With r2SCAN, we obtain for Al<sub>2</sub>InP<sub>2</sub>As (Imm2) a bulk modulus of 79 GPa.
Calculations on intermetallic PtPd<sub>2</sub>Al (Fmmm) with MACE-MPA-0 (machine-learned potential) yield a bulk modulus of 165 GPa.
When Nd2O3 (P-3m1) is measured, the bulk modulus is 136 GPa (powder, high-pressure equation of state). With r2SCAN, we obtain for neodymium sesquioxide (Ia-3) a bulk modulus of 133 GPa.
With PBEsol, we obtain for intermetallic Ag<sub>2</sub>Pt<sub>5</sub> (I4/mmm) a bulk modulus of 219 GPa.
With r2SCAN, we obtain for pyrite-type MgSe<sub>2</sub> (Pa-3) a bulk modulus of 55 GPa.
Calculations on ZnYAsO (R-3m) with r2SCAN yield a bulk modulus of 98 GPa.
Calculations on Ag<sub>2</sub>ZnMgCs<sub>2</sub>S<sub>4</sub> (C222) with MACE-MPA-0+D3(BJ) (machine-learned potential) yield a bulk modulus of 23 GPa.
In the lab, CaIrO3 (Cmcm) shows a bulk modulus of 181 GPa (single crystal, single-crystal compression to 8 GPa). Calculations on CaIrO3 (Cmcm) with r2SCAN yield a bulk modulus of 180 GPa.
Calculations on Zr<sub>3</sub>AlC (zirconium aluminum carbide) (Cmcm) with r2SCAN yield a bulk modulus of 134 GPa.
With r2SCAN, we obtain for BaSrZrNbO6 (F-43m) a bulk modulus of 175 GPa.
Calculations on Be<sub>2</sub>Si<sub>2</sub>AsP<sub>3</sub> (C2) with r2SCAN yield a bulk modulus of 96 GPa.
Calculations on intermetallic Fe<sub>4</sub>Co<sub>5</sub> (I4/mmm) with r2SCAN yield a bulk modulus of 202 GPa.
Calculations on PbGeO4 (I41/a) with r²SCAN+rVV10 yield a bulk modulus of 165 GPa.
With PBEsol, we obtain for Mn2AlC (R-3m) a bulk modulus of 159 GPa.
With r2SCAN, we obtain for La3Ge2Cl (C2/m) a bulk modulus of 49 GPa.
Calculations on La8CuAl2 (C2/m) with r2SCAN yield a bulk modulus of 36 GPa.
Calculations on Rh<sub>2</sub>LaSi<sub>2</sub>N (I4/mmm) with r2SCAN yield a bulk modulus of 178 GPa.
Calculations on ilmenite-type VCuO<sub>3</sub> (R-3) with r2SCAN yield a bulk modulus of 168 GPa.
With r²SCAN+rVV10, we obtain for Sb<sub>3</sub>Te<sub>2</sub> (P-3m1) a bulk modulus of 36 GPa.
Calculations on RhCuSe<sub>2</sub>S<sub>2</sub> (P2<sub>1</sub>/c) with r2SCAN yield a bulk modulus of 96 GPa.
With r2SCAN, we obtain for LaRh<sub>3</sub>Sb<sub>2</sub> (lanthanum rhodium antimonide) (Pnma) a bulk modulus of 128 GPa.
Calculations on Mn<sub>6</sub>Si<sub>2</sub>B (P-62m) with r2SCAN yield a bulk modulus of 136 GPa.
With r2SCAN, we obtain for intermetallic Tm<sub>4</sub>Mn<sub>4</sub>Sn<sub>7</sub> (I4/mmm) a bulk modulus of 71 GPa.
With r2SCAN, we obtain for Ba<sub>3</sub>Y<sub>2</sub>F<sub>12</sub> (barium yttrium fluoride) (P4/mbm) a bulk modulus of 61 GPa.
With r2SCAN, we obtain for ZrMnSi (zirconium manganese silicide) (Pnma) a bulk modulus of 128 GPa.
Calculations on AlMo<sub>2</sub>B<sub>3</sub>O<sub>9</sub> (P321) with r²SCAN+U yield a bulk modulus of 203 GPa.
Calculations on intermetallic ScNb<sub>2</sub>Al<sub>4</sub> (I4/mmm) with SevenNet-0 (machine-learned potential) yield a bulk modulus of 112 GPa.
With r2SCAN, we obtain for BiCu<sub>3</sub>Se<sub>3</sub> (bismuth copper selenide) (R-3) a bulk modulus of 42 GPa.
Calculations on intermetallic WRu<sub>2</sub>Ga (P4/mmm) with PBEsol yield a bulk modulus of 278 GPa.
Calculations on Li<sub>4</sub>BeN<sub>2</sub> (lithium beryllium nitride) (R-3m) with r2SCAN yield a bulk modulus of 73 GPa.
Calculations on strontium metatantalate (P4/mmm) with r2SCAN yield a bulk modulus of 217 GPa.
With r2SCAN, we obtain for HgAsP (P1) a bulk modulus of 32 GPa.